Calculated properties

With r2SCAN+rVV10, we obtain for Cs₃Ca₂USe₆ (C2/m) a theoretical minimum direct energy gap of 1.45 eV and a theoretical band gap including spin-orbit coupling of 1.22 eV.
With hybrid DFT (HSE06), we obtain for HfGeO4 (I41/a) a theoretical minimum direct energy gap of 6.40 eV, a theoretical band gap including spin-orbit coupling of 6.22 eV, a mass density of 8.46 g/cm3 and a ΔE vs. competing phases of -17 meV per atom.
With hybrid DFT (HSE06), we obtain for CaSnTe₂ (P4/mmm) a theoretical minimum direct energy gap of 0.50 eV, a theoretical band gap including spin-orbit coupling of 0.25 eV and a theoretical direct band gap with SOC of 0.25 eV.
With DFT (r2SCAN), we obtain for zinc diphosphide (Pna2₁) a theoretical minimum direct energy gap of 2.02 eV. As measured, ZnP2 (P41212) has a smallest direct gap of 2.46 eV (optical spectra).